Simulation summary

[N12] RbAu3Si (R3m, #160), +1% biaxial strain in the (11-20) plane: volume per atom = 23.3 A^3/atom
[r²SCAN] fergusonite LaNbO4 (C2/c): heat of formation = -3.42 eV/atom
[r²SCAN] YZr3(0001) surface (P63/mmc, #194), 10.4 Å film: calculated bandgap energy = 0.00 eV
[r²SCAN] YPd3S4 (Pm-3n, #223): Y 4d PDOS per atom integrated over occupied states = 1.7, Pd 4d PDOS per atom integrated over occupied states = 9.0, occupied Pd 4d band centre relative to EF = -3.35 eV, S 3p PDOS per atom integrated over occupied states = 4.6, occupied S 3p band centre relative to EF = -4.50 eV
[MS0] Ag3AuSn2 (P-3m1, #164): heat of formation = 0.04 eV/atom
[r2SCAN+rVV10] PtTe2/PtSeTe bilayer: binding energy between the layers = 14.28 meV/Å^2, interlayer separation = 3.775 Å, dipole-induced potential step at the interface = 0.034 eV
[r²SCAN] K2GaF5 (P4/mmm, #123): calculated lowest direct band-gap energy E_dir = 6.731 eV
[r2SCAN+rVV10] CsAgUTe3(010) surface (Cmcm, #63), terminated by half a plane of Cs over 2 Te, from the bulk band edges: surface ionisation energy = 2.80 eV
[r²SCAN] V6SnAs (Pm-3): R(450 nm) = 58 %, R(550 nm) = 59 %, R(633 nm) = 63 %, R(650 nm) = 63 %
[a hybrid's calculation of manganese's light (HSE06 ΔSCF on r2SCAN+U's structure, scaled to measurement)] petedunnite (CaZnSi2O6): luminescence energy of divalent manganese = 1.842 eV
[r²SCAN] Nb4Ru5Ir4 (I4/m, #87): interband part of Im ε(ω) at a photon energy of 0.5 eV = 119, interband part of Im ε(ω) at a photon energy of 0.75 eV = 81, interband part of Im ε(ω) at a photon energy of 1 eV = 68, interband part of Im ε(ω) at a photon energy of 1.25 eV = 54, interband part of Im ε(ω) at a photon energy of 1.5 eV = 50, interband part of Im ε(ω) at a photon energy of 2 eV = 39
[SCAN] NaHF2 (Pnnm), (001) surface, 8.6 Å film (remark: doubtful: it includes the strain energy of another functional's geometry): surface energy γ = 0.37 J m⁻²